Cs2UO4 (I4/mmm): calculated and measured properties

Formation energy. Calculations give -2.807 eV/atom with r²SCAN+U, -2.866 eV/atom with r²SCAN+D3(BJ)-ATM, -2.785 eV/atom with MACE-MPA-0 (machine-learned potential), -2.886 eV/atom with r²SCAN+rVV10, -2.75 eV/atom with HSE06, -2.861 eV/atom with r²SCAN+D4, -2.367 eV/atom with GAM, -2.684 eV/atom with SevenNet-0 (machine-learned potential), -2.662 eV/atom with PBEsol, -2.619 eV/atom with PBE and -2.839 eV/atom with r2SCAN. Measurements give -1930 kJ/mol, or -2.857 eV/atom (formation enthalpy, 298.15 K, solution calorimetry), -1928 kJ/mol, or -2.8546 eV/atom (formation enthalpy, 298.15 K) and -461 kcal/mol, or -2.856 eV/atom (formation enthalpy, 298 K).